Calculated properties

CeNiAl2 [Cmcm, No. 63] by PET-OMat, quasi-harmonic to first order, at constant pressure (on a structure that the potential relaxed and DFT didn't) -> heat capacity at constant pressure at 300 K by a learned potential 92.8 J/(mol K)
zinc-blende InSb [F-43m, No. 216] by GGA-PBEsol -> mean linear thermal expansion coefficient at 300 K 5.330 10⁻⁶/K, mean Grüneisen parameter at 300 K 0.590, heat capacity at constant pressure at 300 K 48.50 J/(mol K), entropy at 298.15 K 88.82 J/(mol K) [measured: linear thermal expansion coefficient = 5.04 10⁻⁶/K (I, single crystal, 300 K), Grüneisen parameter = 0.8, heat capacity = 11.82 cal/(mol K) (298 K), standard entropy = 86.2 J/(mol K) (zincblende, 298 K)]
TiPtSi [Pnma, No. 62] by GGA-PBEsol -> lowest optical phonon at the zone centre (negative if imaginary) 78.66 cm⁻¹, mean linear thermal expansion coefficient at 300 K 7.561 10⁻⁶/K, mean Grüneisen parameter at 300 K 1.850, heat capacity at constant pressure at 300 K 67.02 J/(mol K), entropy at 298.15 K 80.07 J/(mol K)
LiF [Fm-3m] by GGA-PBEsol -> mean linear thermal expansion coefficient at 300 K 31.08 10⁻⁶/K, mean Grüneisen parameter at 300 K 1.670, heat capacity at constant pressure at 300 K 42.14 J/(mol K), entropy at 298.15 K 34.86 J/(mol K) [measured: linear thermal expansion coefficient = 34 10⁻⁶/K (from volume expansion, one third of beta), Grüneisen parameter = 1.58 (NaCl structure, high-temperature limit), heat capacity = 41.9 J/(mol K) (298.15 K), standard entropy = 35.9 J/(mol K) (cubic, 298 K)]
Pr2MgCu2Ag4 [C2/m, No. 12] by a learned potential, quasi-harmonic to first order, at constant pressure, on a structure that the potential relaxed and DFT didn't -> heat capacity at constant pressure at 300 K by a learned potential 224.1 J/(mol K)
AgYSe2 [P-3m1, No. 164], element: Ag by r2SCAN+rVV10, harmonic -> ratio of the lowest phonon gap's upper edge to its lower (1 if there is no gap) by r2SCAN 1, zero-point energy by r2SCAN 22.0 meV per atom, vibrational entropy at 298 K by r2SCAN 169.6 J/(mol K), harmonic heat capacity at 298 K by r2SCAN 96.8 J/(mol K), mean frequency of Ag's vibrations by r2SCAN 59 cm⁻¹, root-mean-square displacement of Ag along one axis at 298 K by r2SCAN 0.165 Å
RbOH·2H2O [I4mm, No. 107] by r2SCAN+rVV10, harmonic, at constant volume -> harmonic heat capacity at 298 K by r2SCAN 115.2 J/(mol K)
NaI [Fm-3m, No. 225], under 0.5 GPa pressure by GGA-PBEsol -> mean linear thermal expansion coefficient at 300 K 35.48 10⁻⁶/K, mean Grüneisen parameter at 300 K 1.666, heat capacity at constant pressure at 300 K 51.42 J/(mol K), entropy at 298.15 K 94.96 J/(mol K) [measured: NaI (Fm-3m) at ambient pressure: linear thermal expansion coefficient = 45.5 10⁻⁶/K (300 K), Grüneisen parameter = 1.74, heat capacity = 52.09 J/(mol K) (298 K); NaI (cubic, Fm-3m) at ambient pressure: standard entropy = 99 J/(mol K) (298 K)]
Li3Sc3Ge2As [P-62m, No. 189], element: As by PBEsol, harmonic -> ratio of the lowest phonon gap's upper edge to its lower (1 if there is no gap) by PBEsol 1.44, zero-point energy by PBEsol 44.5 meV per atom, vibrational entropy at 298 K by PBEsol 239.4 J/(mol K), mean frequency of As's vibrations by PBEsol 124 cm⁻¹, mean force constant of As by PBEsol 87 N/m, root-mean-square displacement of As along one axis at 0 K by PBEsol 0.0472 Å
zinc-blende ZnSe [F-43m, No. 216] by PET-OMAD-S (machine-learned potential) -> mean linear thermal expansion coefficient at 300 K 7.000 10⁻⁶/K, mean Grüneisen parameter at 300 K 0.748, heat capacity at constant pressure at 300 K 47.54 J/(mol K), entropy at 298.15 K 72.46 J/(mol K) [measured: linear thermal expansion coefficient = 7.7 10⁻⁶/K (zincblende, 300 K), Grüneisen parameter = 0 (zincblende, low-temperature limit, from thermal expansion), heat capacity = 49 J/(mol K) (300 K), standard entropy = 68.1 J/(mol K) (α, 298.15 K, Knudsen effusion)]
LiPd2Sn [Fm-3m, No. 225] by PET-OMAD-S (machine-learned potential) -> lowest optical phonon at the zone centre (negative if imaginary) 117.9 cm⁻¹, mean linear thermal expansion coefficient at 300 K 15.66 10⁻⁶/K, mean Grüneisen parameter at 300 K 2.169, heat capacity at constant pressure at 300 K 95.16 J/(mol K), entropy at 298.15 K 140.92 J/(mol K)
LiCa2Pd2 [Immm, No. 71], element: Li by r2SCAN, harmonic -> ratio of the lowest phonon gap's upper edge to its lower (1 if there is no gap) by r2SCAN 1.3, zero-point energy by r2SCAN 30.4 meV per atom, vibrational entropy at 298 K by r2SCAN 179.5 J/(mol K), mean frequency of Li's vibrations by r2SCAN 326 cm⁻¹, mean force constant of Li by r2SCAN 45 N/m, root-mean-square displacement of Li along one axis at 0 K by r2SCAN 0.0903 Å